V2O3 (vanadium trioxide) (C2/c), double counting: following, kelvin: 600
functional: r²SCAN+DMFT at 600 K, paramagnetic
band gap of the paramagnetic state from DMFT: 0.0 eV
maximum single-axis long-lived local moment of the paramagnetic phase from DMFT: 1.84 Bohr magnetons
largest instantaneous local magnetic moment along one axis from DMFT: 2.11 Bohr magnetons
experiment: V2O3 (C2/c): band gap = 0.6 eV (at an unstated temperature)

Ni6ZnIn (P-6m2)
functional: PET-OMat-S (machine-learned potential)
C44: 51.16 GPa
Poisson's ratio νH in the Hill approximation: 0.343
longitudinal wave velocity of the polycrystalline aggregate: 5.150 km s⁻¹
transverse acoustic velocity vT in polycrystalline form: 2.521 km s⁻¹
elastic Debye temperature θD: 365.9 K

orthorhombic Ba2SiO4 (Pnma), F on O's site, site 4c at 0.19 0.25 0.43
functional: r²SCAN with HSE06 band edges
trap level Et − Ev (+/−): 4.86 eV
trap depth Ec − Et (+/−): 1.57 eV

C12H6O4S4 (P21/c)
functional: r²SCAN+rVV10
distance between the nearest carbon and hydrogen atoms: 1.08 angstrom
distance between nearest carbon atoms: 1.36 angstrom
distance between the nearest oxygen and sulfur atoms: 1.45 angstrom
distance between the nearest carbon and sulfur atoms: 1.71 angstrom

Tl3Y3PaS8 (R-3m)
functional: r²SCAN+rVV10
principal component of the electric field gradient at the thallium site: -7.12 ×10²¹ V/m²
asymmetry parameter of the electric field gradient at Tl: 0.18
principal component of the electric field gradient at the yttrium site: 2.30 ×10²¹ V/m²
asymmetry parameter of the electric field gradient at Y: 0.01

Co3Ge7 (Im-3m)
functional: r²SCAN
interband contribution to ε2 at 3 eV: 24
interband contribution to ε2 at 5 eV: 16

La2CuSbS6 (11-1) (P21/c), top layer 3 S, then La
functional: r²SCAN
WF: 5.04 eV

In3Ga5P2As6 (R3m)
functional: r²SCAN+rVV10
average volume per atom: 23.9 Å³/atom